Calculated properties

Sr2MnHfS5 in Cmc21, T/K = 300
functional: r2SCAN meta-GGA
phononic part of the thermal conductivity: 1.4 W/mK
isotopically pure lattice thermal conductivity: 1.5 W/mK
phonon thermal conductivity κ_ph in grains of size 100 nm: 1.1 W/mK
lattice heat diffusivity: 0.88 mm²/s
ρc_v: 1.65 MJ/(m³ K)
heat-capacity-weighted relative anharmonic linewidth (% of phonon frequency): 3.2

Li13Si4 in Pbam
functional: r2SCAN meta-GGA
formation energy per atom: -0.27 eV atom⁻¹
expt.: formation enthalpy = -417 kJ/mol (at 298 K, from hydrogen sorption equilibria)